Computed values

monoclinic InAl$_7$N$_5$AsP$_2$ in Pm (-2% strain applied along the [010] axis) was studied in DFT (r2SCAN), where its unit-cell parameter a equals 6.047 Å, its lattice constant b equals 3.382 Å, its c-axis lattice parameter equals 11.23 Å, its theoretical density equals 3.690 g/cm^3, its average nearest-neighbor distance ⟨d$_{NN}$⟩ equals 2.009 Å and its shortest P nearest-neighbour distance equals 2.226 Å.
tetragonal Ag$_8$Pb in I4/mmm was studied in DFT (r2SCAN), where its unit-cell parameter a equals 8.917 Å, its c-axis lattice parameter equals 4.184 Å, its theoretical density equals 10.68 g/cm^3 and its average nearest-neighbor distance ⟨d$_{NN}$⟩ equals 2.875 Å.
W substituting for Al in B2 RuAl in Pm-3m (1 in 16) was studied in DFT (r2SCAN), where its unit-cell parameter a equals 2.990 Å, its average of the 8 shortest interatomic distances from the doping site equals 2.591 Å and its volume change per atom equals 0.795 %.
foordite (tin niobate) (-1.2% strain applied along the [100] axis) was studied in DFT (r2SCAN), where its unit-cell parameter a equals 16.96 Å, its lattice constant b equals 4.913 Å, its c-axis lattice parameter equals 5.595 Å, its theoretical density equals 5.706 g/cm^3, its average nearest-neighbor distance ⟨d$_{NN}$⟩ equals 1.907 Å and its shortest O nearest-neighbour distance equals 1.834 Å. In experiments on SnNb2O6 (C2/c), a = 17.12 Å (film, 20 nm, X-ray diffraction, on the paper's own axes).
Within DFT (r2SCAN), tetragonal Hf$_4$ZrN$_4$ in I4/m (-0.5% isotropic strain within the (001) plane) is found to have a unit-cell parameter a of 7.165 Å, a c-axis lattice parameter of 4.525 Å, a theoretical density of 12.31 g/cm^3, an average nearest-neighbor distance ⟨d$_{NN}$⟩ of 2.208 Å, a shortest Hf nearest-neighbour distance of 2.195 Å and a distance from hafnium to the furthest atom in its first coordination sphere of 2.263 Å.
L12 PdAu$_3$ was studied in HSEsol, where its unit-cell parameter a equals 4.024 Å.
Within DFT (r2SCAN), tetragonal LaFeO$_3$ (lanthanum orthoferrite) in P4/mbm is found to have a unit-cell parameter a of 5.510 Å, a c-axis lattice parameter of 3.972 Å, a theoretical density of 6.687 g/cm^3, an average nearest-neighbor distance ⟨d$_{NN}$⟩ of 2.092 Å and a shortest interatomic distance involving Fe of 1.986 Å. Experiment gives LaFeO3 (orthorhombic, Pnma) a density of 6.63 g/cm³.
Within HSEsol, tetragonal Tl$_4$PbTe$_3$ in I4/mcm is found to have a unit-cell parameter a of 8.783 Å and a c-axis lattice parameter of 13.052 Å. Measurements on Tl4PbTe3 (I4/mcm) find a = 8.856 Å (tetragonal).
An Al-on-Zn substitution (Al$_{Zn}$) (site 1 of 2) in triclinic Au$_{10}$Zn$_2$Bi in P$\bar{1}$ (on 1 of 4 sublattice sites) was studied in DFT (PBEsol), where its unit-cell parameter a equals 5.468 Å, its lattice constant b equals 6.964 Å, its c-axis lattice parameter equals 7.200 Å, its average of the 10 shortest interatomic distances from the doping site equals 2.693 Å and its volume change per atom equals 0.181 %.
Within DFT (r2SCAN), cubic Bi$_{12}$HfO$_{20}$ in I23 is found to have a unit-cell parameter a of 10.26 Å, a theoretical density of 9.252 g/cm^3, an average nearest-neighbor distance ⟨d$_{NN}$⟩ of 2.081 Å, a shortest Bi nearest-neighbour distance of 2.080 Å and a distance from bismuth to the furthest atom in its first coordination sphere of 2.243 Å.
tetragonal YTiGe in P4/nmm was studied in DFT (r2SCAN), where its unit-cell parameter a equals 4.056 Å, its c-axis lattice parameter equals 7.659 Å, its theoretical density equals 5.521 g/cm^3, its average nearest-neighbor distance ⟨d$_{NN}$⟩ equals 2.824 Å and its mean separation ⟨d⟩ between germanium and its 9 closest neighbors equals 2.895 Å. As measured, it has a = 4.034, c = 7.6 Å (powder X-ray diffraction).
Within SCAN, antifluorite magnesium germanide in Fm$\bar{3}$m is found to have a unit-cell parameter a of 6.342 Å. In the lab, Mg2Ge (Fm-3m) shows a = 6.39 Å.